Calculated properties

- ScMg2Ag2 (Cmmm): r2SCAN meta-GGA interband ε2 at 3 eV 11, interband ε2 at 5 eV 2.4
- CaRuIrGa2 (P4/nmm): r2SCAN meta-GGA logarithmic volume derivative of the magnetic moment 0.59, K 118 GPa
- PdAu6Zn2 (C2/m): r2SCAN meta-GGA Pd 4d electron count per atom (filled states) 9.5, DOS-weighted average of E − EF over occupied Pd 4d states -2.79 eV, Au 5d electron count per atom (filled states) 9.8, DOS-weighted average of E − EF over occupied Au 5d states -4.56 eV, Zn 3d electron count per atom (filled states) 10, DOS-weighted average of E − EF over occupied Zn 3d states -7.66 eV
- BeGa2SiAs4 (I-42m): r2SCAN meta-GGA G 54 GPa, Young's modulus (Y) 132 GPa
- CrVTe4 (C2/m): r2SCAN+rVV10 elastic modulus c46 -8.4 GPa
- Ba2Mg2B2TeO10 (Cmce), calculated at 300 K: r2SCAN meta-GGA median MFP of heat-carrying phonons 13 nm, median group speed of heat-conducting phonon modes 2.8 km s⁻¹, median phonon lifetime (heat-carrying modes) 5.6 ps
- zinc telluride (ZnTe) (P6422), [0001] axis strained uniaxially by +0.75%: DFT (PBEsol) (remark: without LO-TO splitting) ω_max(Γ) 199 cm-1; vs measured: unstrained ZnTe (F-43m): highest zone-centre phonon 176.8 cm⁻¹ (inelastic neutron scattering at room temperature)
- Ag2TcI6 (R-3), sheet, 2 layers: r2SCAN+rVV10 cleavage energy 0.29 J/m²